First-principles data

When Ti2WNi in Fm-3m is calculated with r2SCAN, the formation energy is -0.15 eV per atom.
When NiO in P6_3/mmc (transition: Néel) is calculated with PBE force theorem, mean field, the mean-field Néel temperature by the force theorem is 795 K.
We ran HSE06 on CaSnTeO6 in P312 and found that its calculated band gap is 4.70 eV.
When Ac2MgHfO6 in P2_1/c is calculated with HSE06, the calculated band gap is 5.54 eV.
We ran a Pourbaix diagram (r²SCAN+rVV10, with tabulated energies of ions and oxides) on rhombohedral BiAlO3 in R3c and found that its largest share of its atoms other than O and H that dissolve or leave as gas at pH 7 from −0.7 to 0.7 V is 25 % and its largest driving force to decompose in water at pH 7 from −0.7 to 0.7 V is 0.67 eV per atom.
We ran anisotropic Eliashberg theory in PBEsol on RhBe in Pm-3m and found that its superconducting temperature by anisotropic Eliashberg theory is 0.6 K.
We ran PBEsol+DMFT at 600 K with a fixed double counting on Rb2CoMnO4 in I-4 (double counting: fixed, kelvin: 600) and found that its magnetic ions' share of the states at the poorer edge of the gap by DMFT, taken as 0 if there is no gap or a wide band sets it is 0.0 %.
When AgCuAl2 in P2/m is calculated with EAM (force field) (remark: doubtful: it relaxed to a cell whose proportions differ from the given one's by over 8%), the lowest optical phonon at the zone centre (negative if imaginary) is 91.65 cm⁻¹.
We ran PBEsol on Cs2GeCl6 in Fm-3m and found that its bulk modulus is 12 GPa.
When KCuCrS3 in Cmcm is calculated with r2SCAN, the density is 3.48 g/cm³, the energy above competing phases is 48 meV/atom, the cohesive energy is 3.75 eV/atom and the states at Fermi level is 0.55 per eV per atom.
We ran r²SCAN+U on wolframite-type NiMoO4 in P2/c and found that its largest atomic moment is 1.69 μB and its magnetisation is 0.00 T. Experiment gives NiMoO4 (C2/m) an ordered moment of 1.45 μB (for Ni, 1.5 K, neutron powder diffraction).
When Tl2IBr in P6_3/mmc is calculated with mBJ, the calculated excess of the least direct gap over the band gap in mBJ is 0.00 eV.